| Formula | Space group | Case | Theory | Cell volume per atom [Å^3/atom] | observed |
|---|---|---|---|---|---|
| Ag₃FO₄Se | P4̄3m, cubic | - | DFT (r2SCAN) | 14.8 | - |
| MoIr2Al | P4/mmm | - | DFT-PBEsol | 14.0 | - |
| B₄Mn₃ | Immm, orthorhombic | - | r²SCAN-L | 8.0 | volume 8.24 Å³/atom (diffraction) |
| AsBaF | Cmcm, orthorhombic | (001)-plane biaxial strain: +1% | hybrid DFT (HSE06) | 24.7 | - |
| A15 GeMo₃ | - | - | DFT (LDA) | 14.5 | - |
| AlAsBiIn | P222₁, orthorhombic | - | DFT (r2SCAN) | 30.1 | - |
| CaS₈Ti₄ | C2/m, monoclinic | - | DFT (r2SCAN) | 21.5 | - |
| Na3YSb2Te6 | C2/m | - | r²SCAN+rVV10 | 31.2 | - |
| B₂Ir₃Sr | P6/mmm, hexagonal | - | DFT (r2SCAN) | 13.7 | - |
| C₄H₁₁N₉O₈ | P1̄, triclinic | - | r²SCAN+rVV10 | 9.2 | volume 9.83 Å³/atom (173 K, diffraction) |
| InLaNi₂ | R3̄m, rhombohedral | - | DFT-PBEsol | 19.4 | - |
| Ru₁₅V | P6̄m2, hexagonal | treated as non-magnetic | DFT (r2SCAN) | 13.5 | - |